Computed values

According to r2SCAN with HSE06's shift, a-(SiO2)0.684(B2O3)0.237(P2O5)0.079 (remark: a learned potential made the glass) has a theoretical Tauc gap of 7.871 eV and a refractive index at 633 nm of 1.481.
According to r2SCAN+U, MnO4Se (No. 63) has an energy of formation of -1.31 eV/atom.
According to DFT-r2SCAN, ZrAu3Zn2 (P-3m1) has a field gradient Vzz (Zr) of -1.49 ×10²¹ V/m², a field gradient's asymmetry (Zr) of 0.00, a quadrupole coupling size (Zr) of 6.34 MHz and a highest NQR line (Zr) of 1.90 MHz.
At the DFT-r2SCAN level, Pd6SSnTe (No. 107) shows a colour CIELAB (L*) of 82, a colour CIELAB (a*) of 3, a colour CIELAB (b*) of 1 and a colour CIELAB (C*) of 3.
According to DFT-r2SCAN, Na2FeIO6 (P21/c) has a field gradient Vzz (Na) of -0.71 ×10²¹ V/m², a field gradient's asymmetry (Na) of 0.70, a quadrupole coupling size (Na) of 1.79 MHz, a highest NQR line (Na) of 0.965 MHz, a field gradient Vzz (Fe) of 0.46 ×10²¹ V/m² and a field gradient's asymmetry (Fe) of 0.86.
At the DFT-HSE06 level, the Al–vacancy pair in diamond (C) (remark: Al_C–v_C(-3) may not be converged) shows a net spin moment (charge -3) of 0 μB.
At the r2SCAN+rVV10 level, C10H14B2Cl4N2O4Pt (No. 2) shows a mean Bader charge (N) of -1.36 e, a mean Bader charge (H) of 0.33 e, a mean Bader charge (Pt) of 0.55 e, a mean Bader charge (B) of 2.32 e, a mean Bader charge (C) of 0.08 e and a mean Bader charge (O) of -1.43 e.
According to DFT-r2SCAN, Al2Pr5Ru3 (No. 199) has a shear modulus of 31.0 GPa, a Young's modulus of 82.1 GPa, a Poisson ratio of 0.32, a density of 7.23 g/cm³, a hydrostatic bulk modulus of 77.2 GPa and a universal anisotropy index of 0.05.
At the DFT-r2SCAN level, Sb-121 Moessbauer spectrometry of CoSSb (No. 61) shows an isomer shift against InSb (Sb) of -0.68 mm/s, a quadrupole coupling (Sb) of -16.26 mm/s, a field gradient Vzz (Sb) of 37.1 ×10²¹ V/m² and a field gradient's asymmetry (Sb) of 0.16.
At the r2SCAN+D3(BJ) level, SeTa2 (No. 129) (under uniaxial strain of -0.8% in the [110] direction) shows a volume of 18.6 Å³/atom. Measurements on unstrained SeTa2 (P4/nmm) find a volume of 18.67 Å³/atom (diffraction).
At the r2SCAN+rVV10 level, a RbBr(100)/BaMg2Bi2(10-11) stack shows a work of separation of 0.384 J/m², a shortest distance across of 2.84 Å and an interface dipole of -1.51 eV.
According to DFT-r2SCAN, La2Rh5SnZn2 (No. 127) has a unscreened plasma energy of free electrons of 3.78 eV, a least unscreened plasma energy over polarisations of 3.03 eV, a lowest plasmon of 11.35 eV, a sunlight absorbed by an opaque piece of 46 %, a daylight through a 10 nm film of 25 % and a width of hyperbolic range of 0.00 eV.
At the DFT-r2SCAN level, Ge4SSe4Sn (No. 160) (remark: doubtful: it relaxed to a cell whose proportions differ from the given one's by over 8%) shows a lowest optical phonon at the zone centre (negative if imaginary) of 34.78 cm⁻¹.
At the r2SCAN+rVV10 level, Cl6CuInNa (No. 5) shows a net moment of 0.00 μB/atom.
According to r2SCAN+rVV10 with HSE06 band edges, a substitutional Sn impurity at the In site in AsIn2P (No. 122) (at the defect's most favorable μ limit) has a formation energy with Fermi level at valence band top (charge +1) of -0.59 eV and a formation energy with Fermi level at valence band top (charge 0) of 0.31 eV.
According to DFT-r2SCAN, a neutral Na vacancy in NaHf2(AsO4)3 (R-3c) (Na-rich) has a unrelaxed formation energy of 6.03 eV.
At the DFT-r2SCAN level, O4S3Sc4 (No. 38) shows a mean electron mass of 0.40 m_e.
At the DFT-r2SCAN level, Cu3La6Ni (No. 38) (uniaxial ε_[010] = +1%, ε_⊥ = 0) shows a theoretical band gap of 0.00 eV.
According to r2SCAN+rVV10 with HSE06 band edges, a Ca2Ge(100)/BP(110) heterostructure has a valence offset (film less substrate) of 1.13 eV and a conduction offset (film less substrate) of -0.123 eV.
At the r2SCAN+rVV10 level, Nb3SBr7 (P3m1) shows an energy above hull of 0.0 meV/atom, a cohesive energy of 4.27 eV/atom and a density of 5.22 g/cm³.
At the diffusion Monte Carlo on cohesion (with LDA's fixed nodes, against r2SCAN) level, LiSiB (P63mc) shows a correction by diffusion Monte Carlo to the cohesive energy of -0.08 eV per atom.
According to DFT-HSE06, the (11-20) surface of NaTl2CrCl6 (P-3m1) (13.8 Å film) has a theoretical band gap of 3.87 eV.
According to r2SCAN+rVV10 shifted to the HSE06 gap, C12H14N4O3 (No. 2) has an onset of direct absorption at 1 per μm of 4.88 eV, a theoretical onset above band gap of 0.03 eV, an onset of direct absorption at 10 per μm of 4.88 eV, a direct absorption at 589 nm of 0.00 per μm and an efficiency of an ideal solar cell 0.5 μm thick by direct absorption of 0.0 %.
At the DFT-r2SCAN level, PbLa3O6 (R-3) shows a nearest neighbours (Pb–O) of 2.21 Å and a nearest neighbours (La–O) of 2.35 Å.